First-principles data

* chromium vanadium oxide (Cr₂V₄O₁₃) (#14): HSE theoretical min. direct gap 3.46 eV; vs measured: Cr2V4O13 (P21/c): band gap = 2.52 eV (film, UV-vis spectroscopy)
* barium thorium uranium sulfide (Ba₂ThUS₆) (#14): HSE theoretical min. direct gap 2.61 eV
* calcium cerium zirconium arsenide (Ca₂CeZrAs₄) (#10): HSE theoretical min. direct gap 0.30 eV, theoretical band-gap energy (incl. SOC) 0.25 eV, theoretical minimum vertical band gap in the presence of SOC 0.25 eV
* CaCO₃ (#150): r²SCAN theoretical min. direct gap 6.00 eV
* lithium strontium tantalum nitride (Li₃Sr₂TaN₄) (#58): HSE theoretical min. direct gap 3.16 eV, theoretical band-gap energy (incl. SOC) 3.16 eV, theoretical minimum vertical band gap in the presence of SOC 3.16 eV
* cesium rubidium gold fluoride (Cs₂RbAuF₆) (#225): HSE theoretical min. direct gap 3.11 eV, theoretical band-gap energy (incl. SOC) 3.02 eV
* MgZnBr4 (C2/m): HSE theoretical min. direct gap 4.67 eV, theoretical band-gap energy (incl. SOC) 4.51 eV, theoretical minimum vertical band gap in the presence of SOC 4.51 eV
* MnAl₂Po₄ (#121): HSE theoretical min. direct gap 1.13 eV
* barium actinium silver sulfide (BaAcAgS₃) (#63): HSE theoretical min. direct gap 3.14 eV, theoretical band-gap energy (incl. SOC) 2.83 eV, theoretical minimum vertical band gap in the presence of SOC 3.14 eV
* sodium tantalum tungsten oxide (NaTaWO₆) (#143): r²SCANh theoretical min. direct gap 5.19 eV, theoretical band-gap energy (incl. SOC) 5.08 eV, theoretical density 6.77 g/cc, signed distance to the hull of all other phases (positive above) 61 meV/atom
* potassium cobalt scandium fluoride (K₂Co₃ScF₁₂) (#12): HSE theoretical min. direct gap 1.34 eV
* C₄H₈Br₄O₂Sn (#60): HSE theoretical min. direct gap 3.25 eV, theoretical band-gap energy (incl. SOC) 3.16 eV, theoretical minimum vertical band gap in the presence of SOC 3.19 eV
* HgAs4 (P21/c): HSE theoretical min. direct gap 0.67 eV
* potassium actinium neptunium sulfide (K₂Ac₂NpS₆) (#12): HSE theoretical min. direct gap 2.80 eV
* C₂₄H₃₂CdN₄O₁₄S₂ (#2): HSE theoretical min. direct gap 3.90 eV, theoretical band-gap energy (incl. SOC) 3.90 eV
* ordered Cs₀.₆Li₀.₄Br₀.₆Cl₀.₄ (#139): r²SCAN+rVV10 theoretical min. direct gap 5.10 eV